DFT results

Compound	Space group	Case	experiment	Method	Remark	Result
Sm₂AlGe₃	Pnma, orthorhombic	-	-	r²SCAN	-	mean Bader effective charge Q_B of Sm 1.46 e; mean Bader effective charge Q_B of Al 1.48 e; mean Bader effective charge Q_B of Ge -1.46 e
Y₃CuGeSe₇	P6₃, hexagonal	Tb_Y, growth conditions giving the lowest defect formation energy	-	r²SCAN with HSE06 band edges	-	formation energy E_f of the defect with charge +1 for a Fermi level at the top of the valence band -0.01 eV; formation energy E_f of the defect with charge 0 for a Fermi level at the top of the valence band 0.01 eV
NdZnPO	R-3m	-	-	r²SCAN	-	mean polar LO phonon energy 48 meV
YAlO₃	Pbcm, orthorhombic	-	YAlO3 (orthorhombic distorted perovskite (Pbnm), Pnma): electronic permittivity 3.677 (single crystal, along a, 300 K, spectroscopic ellipsometry)	r²SCAN	-	high-frequency dielectric constant 3.90; lowest optical phonon frequency at Γ 58 cm⁻¹; maximum phonon frequency ω_max at Γ (with NAC) 778 cm⁻¹
Hf₅MnSn₃	P6₃/mcm, hexagonal	-	-	r²SCAN	the magnetic order is undecided	largest local moment 1.47 Bohr magnetons; spontaneous magnetization 0.00 T; magnitude of the spin polarisation of the Fermi-level density of states 0.00 %; lowest energy among non-FM spin configurations, referenced to FM -3 meV per magnetic atom
Sc2Mg8Ag	P4/mmm	-	-	r²SCAN	-	V_zz(Sc) -1.11 ×10²¹ V/m²; (V_xx − V_yy)/V_zz at the Sc site 0.00; Sc NQCC (absolute value) 5.92 MHz; highest pure quadrupole resonance frequency of scandium 1.27 MHz; V_zz(Ag) -5.23 ×10²¹ V/m²; (V_xx − V_yy)/V_zz at the Ag site 0.00
Ba₄FeOs₂O₁₂	R-3m, rhombohedral	-	-	r²SCAN	-	ΔH_f -2.18 eV/atom
Mn₂RuSn	Pmmn, orthorhombic	-	-	r²SCAN	-	calculated band gap E_g 0.00 eV
Rb₂La₂PaSe₆	C2/m, monoclinic	-	-	r²SCAN+rVV10	-	Rb 4p electron count per atom (filled states) 6.0; mean energy of the filled rubidium 4p states measured from the valence band edge -11.83 eV; La 5d electron count per atom (filled states) 1.7; La 4f electron count per atom (filled states) 0.2; mean energy of the filled lanthanum 4f states measured from the valence band edge -2.34 eV; Pa 6d electron count per atom (filled states) 2.4
Sr₈La₃Ru₃O₂₁	P1, triclinic	-	-	HSE06	-	calculated minimum direct band gap 0.88 eV
La₂W₃O₁₂	C2/c, monoclinic	-	-	r²SCAN shifted to the HSE06 gap	-	photon energy at which the direct absorption coefficient reaches 1 μm⁻¹ 5.53 eV; calculated absorption onset energy minus bandgap 0.18 eV; photon energy at which the direct absorption coefficient reaches 10 μm⁻¹ 5.64 eV; linear absorption coefficient (direct transitions, 589 nm) 0.00 per μm; ideal PCE at 0.5 μm absorber thickness (direct transitions only) 0.0 %
TlScSe2	R-3m	-	-	HSE06	-	calculated band gap E_g 1.02 eV
Y₃Cu₂Ge₃	Cmcm, orthorhombic	-	-	r²SCAN	-	V/N 19.6 A^3/atom
CaZnOSe	Cmc2₁, orthorhombic	-	-	r²SCAN shifted to the HSE06 gap	-	photon energy at which the direct absorption coefficient reaches 1 μm⁻¹ 3.30 eV; calculated absorption onset energy minus bandgap 0.10 eV; photon energy at which the direct absorption coefficient reaches 10 μm⁻¹ 4.48 eV; linear absorption coefficient (direct transitions, 589 nm) 0.00 per μm; ideal PCE at 0.5 μm absorber thickness (direct transitions only) 2.1 %
Fm-3m Ca(110) on Pbcm CaNb2O4(100)	-	-	-	r²SCAN+rVV10 with HSE06 band edges	this method failed a lab check: a barrier's change between two metals on one substrate	n-type Schottky barrier height 1.18 eV; p-type Schottky barrier height 0.917 eV
CaNiPtO₄	Imma, orthorhombic	-	-	r²SCAN+U	-	density ρ 6.82 g cm⁻³
CaAu₃Ge	P4/nmm, tetragonal	-	-	r²SCAN	-	C11 94.3 GPa; C12 68.8 GPa; C13 88.5 GPa; C33 148 GPa; C44 23.0 GPa; C66 35.9 GPa
TlV₂Cl₆	C2/m, monoclinic	-	-	r²SCAN+U+rVV10	-	DOS at the Fermi level (SOC included) 0.37 per eV per atom
Cd₄BeSe₅	I-4, tetragonal	-	-	r²SCAN+rVV10	-	V/N 25.6 A^3/atom
Co₄NiPtGa₆	I4/mmm, tetragonal	5 GPa	-	r²SCAN+SOC	-	V/N 11.9 A^3/atom
Y8SiP3Te4	R-3m	-	-	r²SCAN+rVV10	-	R(450 nm) 31 %; R(550 nm) 28 %; R(633 nm) 31 %; R(650 nm) 31 %
Zr4Ru	I4/m	-	-	r²SCAN	-	G 48.5 GPa; Young's modulus E 127 GPa; Poisson's ratio (μ) 0.31; density ρ 7.47 g cm⁻³; modulus of hydrostatic compression 113 GPa; elastic anisotropy (universal index) 0.35
ZnWO4	P2/c	-	-	a hybrid's calculation of manganese's light (HSE06 ΔSCF on r²SCAN+U's structure, scaled to measurement)	-	emission energy E_em of Mn²⁺ 1.679 eV
Li₆PO₅I	F-43m, cubic	-	-	HSE06	-	conduction-band effective mass 0.51 m_e